Compound & Symmetry & Case & experimental value & Theory & Remark & Result \\
\hline
Al$_{6}$Ga$_{2}$Mn & P$\bar{6}$2m & - & - & DFT (r2SCAN) & - & Al 3p orbital occupancy per atom 2.0; centroid of the occupied Al 3p PDOS (E$_{F}$ = 0) -4.62 eV \\
Zn2GaAlSb2Se2 & P21 & - & - & r²SCAN+rVV10 & - & bulk modulus B 59 GPa \\
CsNH$_{4}$O(011) surface & P2$_{1}$/c & H (out of NH$_{2}$O) termination above NHO (out of NH$_{2}$O) and CsH & - & r²SCAN+rVV10 & - & surface formation energy 0.40 J m-2 \\
Zn$_{3}$CdSe$_{4}$ & P$\bar{4}$3m & - & - & DFT (r2SCAN) & - & specific heat c at T = 300 K 0.307 kJ/(kg K) \\
La2Ni3 on GaN(10-10) & - & - & - & DFT (r2SCAN) & - & interfacial energy -0.01 J m-2 \\
GaPtZr & P$\bar{6}$2c & - & - & DFT (r2SCAN) & - & superconducting energy gap 0.16 meV; spread in the pairing gap Δ 22 %; London penetration depth λ$_{L}$ 130 nm; coherence length ξ 210 nm; γ (with electron-phonon mass enhancement) 4.1 mJ/(K² mol of formula units); electronic density of states N(E$_{F}$) for both spin directions 0.38 per eV per atom \\
Ba5SrAs4 & Immm & - & - & r²SCAN+rVV10 & - & interband transition threshold 0.99 eV; solar absorptivity of the opaque material 70 %; daylight transmittance of a 10 nm film 47 %; spectral extent of optical hyperbolicity 0.00 eV; mean interband ε″ (800–2500 nm) 1.1 \\
Co$_{2}$NiTe$_{4}$ & I4$_{1}$/amd & point defect Ni$_\text{Co}^{0}$, 28-site supercell, all Δμ = 0 relative to the elemental phases & - & AM05 & doubtful: it includes the strain energy of another functional's geometry & formation enthalpy -0.01 eV \\
MgMnC$_{2}$O$_{6}$ & R$\bar{3}$ & - & - & r²SCAN+U & - & ΔE$_{f}$ -2.08 eV atom⁻¹ \\
Hg2Mg2STe2Se & Amm2 & on the lattice of Cd2Mg2STe2Se & - & DFT (r2SCAN) & - & lowest optical phonon frequency at Γ (imaginary shown as negative) 20.05 cm⁻¹ \\
Ca2BiI & P4/mmm & P2/m order with 67% unlike pairs & - & hybrid DFT (HSE06) & doubtful & theoretical band gap 0.32 eV \\
MgCa$_{2}$Sb$_{2}$ & Cmc2$_{1}$ & T = 600 K & - & r²SCAN+rVV10 & - & lattice thermal conductivity along the a axis within a single 100 nm grain 0.94 W/(m K); b-axis lattice thermal conductivity of a single 100 nm grain 0.63 W/(m K); c-axis lattice thermal conductivity of a single 100 nm grain 0.65 W/(m K) \\
anatase TiO$_{2}$ & - & - & band gap 3.2 eV (anatase) & GW (G0W0 from r²SCAN) & - & theoretical largest spacing between adjacent energy levels near the Fermi level 3.778 eV; theoretical HOMO-LUMO gap 3.778 eV \\
LuZnPTe & R-3m & - & - & HSE06+D3(BJ) & - & theoretical band gap 0.49 eV \\
Au$_{2}$MgSr & Pnma & - & - & DFT (r2SCAN) & - & DOS at the Fermi level 0.43 per eV per atom \\
YAsS3 & Ama2 & - & - & r²SCAN and r²SCAN+rVV10 & - & n$_{a}$ 2.369; index of refraction for b-polarized light 2.444; refractive index n$_{c}$ (E ∥ c) 2.419 \\
AlIr$_{2}$NbSr & I$\bar{4}$m2 & - & - & DFT (r2SCAN) & - & theoretical band gap with SOC 0.00 eV \\
Pnma BaCl$_{2}$ (100)/F$\bar{4}$3m GaAs (110) junction, fit 3 & - & - & - & r²SCAN+rVV10 with HSE06 band edges & - & valence band offset ΔE$_{v}$ (positive if lower in the substrate) -3.95 eV; conduction band offset ΔE$_{c}$ (positive if lower in the substrate) 0.996 eV \\
Ga$_{2}$Cu$_{2}$SeS$_{3}$ & C2 & point defect Mg$_\text{Cu}$, at the chemical potential limit most favorable to the defect & - & r²SCAN with HSE06 band edges & - & defect formation energy at the valence band maximum (q = +1) -0.33 eV; defect formation energy at the valence band maximum (q = 0) 1.58 eV; defect formation energy at the valence band maximum (q = -1) 3.81 eV \\
Y2ZrAs3 & I4/mmm & - & - & MACE-MPA-0 (machine-learned potential) & - & lowest optical phonon frequency at Γ (imaginary shown as negative) 74.61 cm⁻¹ \\
ZrHfS$_{3}$Te & P3m1 & - & - & optB86b-vdW & - & theoretical band gap 0.00 eV \\
Pd$_{5}$YP$_{2}$ & Immm & - & - & DFT (r2SCAN) & - & atomic volume 16.2 A^3/atom \\
Re$_{2}$Ba$_{3}$O$_{9}$ & C2 & - & - & hybrid DFT (HSE06) & - & largest site-resolved magnetic moment 0.36 Bohr magnetons; μ_0M_s 0.12 T; energy of the lowest non-ferromagnetic order relative to the ferromagnetic state 40 meV per magnetic atom \\
AgPd$_{2}$P$_{2}$O$_{8}$ & Fddd & - & - & DFT (r2SCAN) & - & C44 54.8 GPa; C55 48.5 GPa; C66 52.2 GPa \\
Ti6AlAs2 & P-62m & - & - & DFT (r2SCAN) & - & position of the reflectivity dip 550 nm; dip reflectance 41 % \\
Y2AuGe3 & Fmmm & - & - & DFT (r2SCAN) & - & Bader volume averaged over Y sites 16.4 Å^3; Bader volume averaged over Au sites 26.6 Å^3; Bader volume averaged over Ge sites 22.4 Å^3 \\
Na$_{2}$N$_{2}$O$_{3}$·H$_{2}$O & Pbcm & - & - & DFT (r2SCAN) & - & C11 92.9 GPa; C12 31.6 GPa; C13 27.9 GPa; C22 69.4 GPa; C23 15.5 GPa; C33 67.3 GPa \\
Zr4RuN2 & Cmcm & - & - & DFT (r2SCAN) & - & spectral extent of optical hyperbolicity 0.00 eV; mean interband ε″ (800–2500 nm) 35 \\
Zn$_{2}$FeHf$_{8}$ & C2/m & - & - & DFT (r2SCAN) & - & free-carrier plasma frequency 2.17 eV; Fermi velocity v$_{F}$ (rms) 2.43 ×10⁵ m/s; ρ$_{0}$ × λ 27.4 ×10⁻¹⁶ Ω m²; plasma frequency along the direction where it is lowest 1.87 eV; maximum Drude plasma frequency 2.47 eV; best-axis ρλ 22.6 ×10⁻¹⁶ Ω m² \\
PbCdK$_{2}$ & Cmcm & - & - & HSE06 + spin-orbit coupling & - & Seebeck coefficient at zero doping and T = 300 K -17 uV/K; Seebeck coefficient at zero doping and T = 600 K -83 uV/K; Seebeck coefficient at zero doping and T = 900 K -103 uV/K \\
LiYbO2 & I41/amd & (001) surface, ending in O over LiYb & - & DFT (r2SCAN) & - & site-projected magnetic moment of the outermost Yb atoms 0.90 Bohr magnetons \\
GaYSi & Cmcm & - & - & DFT (r2SCAN) & - & magnetic moment per atom 0.00 Bohr magnetons per atom \\